Calculated properties

Formula  Space group  Case  Functional  Remark  Result  lab value
AsMg2P7  P1  under biaxial strain of +2% in the (001) plane, other dimensions fixed  r2SCAN+D3(BJ)  -  theoretical lowest direct bandgap 0.863 eV  -
AgMg2AlSe4  I-42m  Cr on Mg's site  r2SCAN+rVV10 with HSE06 band edges  -  transition level ε(+1/+2) measured from the VBM 0.03 eV; transition level ε(+1/+2) measured down from the CBM 2.88 eV; transition level ε(0/+1) measured from the VBM 0.90 eV; transition level ε(0/+1) measured down from the CBM 2.01 eV; transition level ε(-1/0) measured from the VBM 2.35 eV; transition level ε(-1/0) measured down from the CBM 0.55 eV  -
Ga4IrLa2Pt3  P-4m2  -  r²SCAN  -  ε_2^inter(0.5 eV) 52; ε_2^inter(0.75 eV) 54; ε_2^inter(1 eV) 43; ε_2^inter(1.25 eV) 30; ε_2^inter(1.5 eV) 20; ε_2^inter(2 eV) 15  -
CuGe2PtSr  I-4m2  (100) surface plane, 8.6 Å thick  HISS  doubtful: it includes the strain energy of another functional's geometry  surface energy per unit area 0.92 J m⁻²  -
Ca3Si8P14  P21/c  -  r²SCAN  -  conduction-band effective mass at 15° from the c axis 0.58 mₑ; electron effective mass along b 1.2 mₑ; m_e* (15° from a*) 2.3 mₑ  -
CoCu3Sc4  P4/mmm  Au-on-Cu substitution (site 1 of 2), 1 in every 12 substituted  r²SCAN  -  lattice parameter a 3.211 Å; c-axis length 13.04 Å; average bond length at the dopant site (8 nearest neighbors) 2.849 Å; ΔV_atom/V_atom 0.994 %  -
hexagonal OZr  -  -  r²SCAN  -  volume per atom 12.9 Å³ per atom  OZr (Fm-3m): volume = 12.33 Å³/atom (diffraction)
NbSiP  P4/nmm  -  r²SCAN  -  bulk modulus 174 GPa  -
HfSc3Zn4  P4/mmm  -  MACE-MPA-0 (machine-learned potential)  -  lowest optical-branch frequency at the BZ center (negative for an imaginary mode) 68.79 cm-1  -
sodalite-type Ca4Al6O13(100) covered by B1 MgO(100)  -  -  r2SCAN+rVV10 with HSE06 band edges  -  VBO (film relative to the substrate) 0.685 eV; CBO (film relative to the substrate) 1.78 eV  -
In3Ag2Co2Sb3  P3m1  -  rVV10  -  DOS near E_F (about ±0.2 eV) 0.550 states/eV per atom  -
SiSr2Zn3  Fmmm  -  r²SCAN  -  number of electrons in occupied 3d states per Zn atom 10; mean energy of the filled zinc 3d states measured from the Fermi level -7.38 eV; number of electrons in occupied 3p states per Si atom 4.2; mean energy of the filled silicon 3p states measured from the Fermi level -2.00 eV  -
AlCdSSb  R3m  -  r2SCAN+rVV10 and r2SCAN  -  centre of the most intense infrared absorption band 413 cm-1; I_IR of the strongest band 454 km/mol; sum of IR intensities 1303 km/mol; frequency of the highest polar LO mode 447 cm-1  -
P2ScZr  P4/mmm  -  r²SCAN  metallic, and in good metals electrons carry most of the heat  electronic thermal conductivity LσT at 300 K (Wiedemann–Franz) 39 W m⁻¹ K⁻¹; K/μ 1.53; longitudinal elastic wave velocity (v_l) 7.22 km s⁻¹; v_t 4.26 km s⁻¹; mean acoustic wave velocity 4.72 km s⁻¹; θ_D 531 K; minimum lattice contribution to the thermal conductivity 1.2 W m⁻¹ K⁻¹  -
AlBiCu2S4  I-42m  -  r²SCAN  has imaginary modes; without LO-TO splitting  highest Γ-point phonon frequency 428 cm-1  -
Cs3F6Rh  R-3  -  r²SCAN  -  formation energy from the elements -2.61 eV per atom  -
stannite-type CdCu2GeTe4  -  Pt-on-Cu substitution, 1 in every 8 substituted  r²SCAN  -  lattice parameter a 6.165 Å; c-axis length 12.12 Å; average bond length at the dopant site (4 nearest neighbors) 2.604 Å; ΔV_atom/V_atom 0.472 %  -
NiO2Zn  P4/mmm  -  r2SCAN+U  -  net magnetization 0.00 μ_B/atom  -
AgAlHg2Te4  I-42m  -  r2SCAN+rVV10  -  maximum phonon wavenumber 315 cm-1; ω_LO,max at Γ 309 cm-1; arithmetic mean of the phonon frequencies 114 cm-1; Debye temperature from the first moment of the phonon density of states 218 K; maximum phonon gap 138 cm-1; zero-point vibrational energy (ZPVE) 21.1 meV/atom  -
HfMg2O6Ti  R3  -  r²SCAN  -  density ρ 5.71 g/cc; energy relative to competing phases 35 meV/atom; cohesive energy of the solid 6.48 eV per atom  -
Y4As2TeSe  P2/m  -  r2SCAN+rVV10  -  PDOS(E_F) of yttrium 4d orbitals per eV per atom of Y 0.62; PDOS(E_F) of arsenic 4s orbitals per eV per atom of As 0.004; PDOS(E_F) of arsenic 4p orbitals per eV per atom of As 0.071; PDOS(E_F) of tellurium 5s orbitals per eV per atom of Te 0.003; PDOS(E_F) of tellurium 5p orbitals per eV per atom of Te 0.090; PDOS(E_F) of selenium 4p orbitals per eV per atom of Se 0.075  -
N4TiZn2Zr  P2/m  -  GGA-PBEsol  -  volume per atom 10.4 Å³ per atom  -
monoclinic As2Se3  P21/c  Ni in an interstitial position  HSE  further charges may be stable  ZPL (h⁺ capture at q = 0) 1.37 eV; lattice reorganization energy λ (h⁺ capture, initial q = 0) 0.66 eV; PL peak position for radiative hole capture by the 0 charge state 0.71 eV; emission bandwidth at 300 K for hole capture by a center of charge 0 0.44 eV  -
K3La3S8Ti  R-3m  -  r2SCAN+rVV10  -  La quadrupolar coupling magnitude 51.7 MHz; highest pure quadrupole resonance frequency of lanthanum 11.0 MHz; electric field gradient (EFG) V_zz at titanium nuclei 0.11 ×10²¹ V/m²; asymmetry parameter of the electric field gradient at Ti 0.00; Ti quadrupolar coupling magnitude 0.656 MHz; highest pure quadrupole resonance frequency of titanium 0.140 MHz  -